Crystal & Space group & System & Functional & Remark & Result & lab value \\
\hline
CrBiO$_{4}$ & I4$_{1}$/a, No. 88 & - & r2SCAN+U & the magnetic order is undecided & largest atomic moment 0.84 μB; magnetisation 0.15 T; size of the spin polarisation at Fermi level 100 %; lead of parallel spins over the best other order 2 meV per magnetic atom & - \\
NbTaHf$_{2}$N$_{4}$ & P3m1, No. 156 & neutral N vacancy (V$_{\mathrm{N}}$) (next to 3 Hf and 3 Ta), 32-atom cell, μ$_{i}$ = μ$_{i}$(pure element) & PBE & - & defect formation energy 2.94 eV & - \\
zinc-blende GaP & F-43m & - & LDA & - & elastic constant C44 71.46 GPa; Poisson's ratio (Hill average) 0.243; Vickers hardness (empirical estimate) 8.485 GPa; longitudinal speed of sound in a polycrystal 6.233 km/s; transverse speed of sound in a polycrystal 3.632 km/s; elastic Debye temperature 444.7 K & C44 = 71.6 GPa (cubic, single crystal, 298 K), Poisson's ratio = 0.307 (zincblende), Knoop hardness = 945 kgf/mm² (sphalerite, 25 g load), longitudinal speed of sound = 6.32 km/s (298 K), transverse speed of sound = 3.75 km/s, Debye temperature = 446 K (sphalerite) \\
K$_{5}$As$_{2}$O$_{4}$N$_{9}$ & Cm, No. 8 & - & r2SCAN+rVV10 & - & energy of formation -0.76 eV/atom & - \\
Y$_{3}$CHSe$_{2}$ & P6$_{3}$/mmc, No. 194 & - & r2SCAN & - & density 5.54 g/cm³; cohesive energy 5.42 eV/atom & - \\
fluorite-type In$_{2}$Au & - & - & PET-MAD-S 1.6 (machine-learned potential) & - & volume 23.7 Å³/atom & volume = 22.91 Å³/atom (diffraction) \\
Co$_{4}$SiO$_{7}$ & P6$_{3}$, No. 173 & - & r2SCAN & - & net moment 0.83 μB/atom & - \\
NbOBr$_{2}$ & C2, No. 5 & - & r2SCAN+D4 & - & density 4.79 g/cm³; energy above competing phases -43 meV/atom & - \\
CuS2 & Pa-3 & - & PBEsol & - & Poisson's ratio (Hill average) 0.311; longitudinal speed of sound in a polycrystal 5.697 km/s; transverse speed of sound in a polycrystal 2.985 km/s; elastic Debye temperature 398.6 K & Debye temperature = 388 K (calorimetric, low-temperature specific heat) \\
VMoN2 & Pmm2 & - & PBEsol & - & lowest optical phonon at the zone centre (negative if imaginary) 236.4 cm⁻¹ & - \\
TiTa2Al & P4/mmm & - & PBE & - & calculated band gap 0.00 eV & - \\
Be$_{2}$LiNaAs$_{2}$ & P4/nmm, No. 129 & - & r2SCAN & - & density 3.46 g/cm³; energy above competing phases 18 meV/atom; cohesive energy 3.20 eV/atom & - \\